Calculated properties

Q: What does r2SCAN+rVV10 give for the In (001)–1L-GaTe interface?
A: The unrelaxed work of separation is 0.308 J/m², the spacing is 3.459 Å, the work function of the contact is 4.037 eV and the change of vacuum level on adding the sheet is -0.047 eV.

Task: estimate the r2SCAN+rVV10 result for cubic Si (100) grown on orthorhombic ZnAs (010), coincidence cell 2.
Answer: work of separation 1.44 J/m², shortest distance across 2.35 Å and interface dipole 0.293 eV

When YPtSb (F-43m) is measured, a = 6.538 Å (polycrystal, powder X-ray diffraction at room temperature).
Q: What does SCAN give for half-Heusler yttrium platinum antimonide?
A: The lattice constant a is 6.539 Å.

Task: estimate the r2SCAN+rVV10 result for Rb2K2HgP2 (R-3m, No. 166).
Answer: energy above hull 2 meV/atom, cohesive energy 2.09 eV/atom, density 3.27 g/cm³ and formation energy with spin-orbit coupling -0.482 eV/atom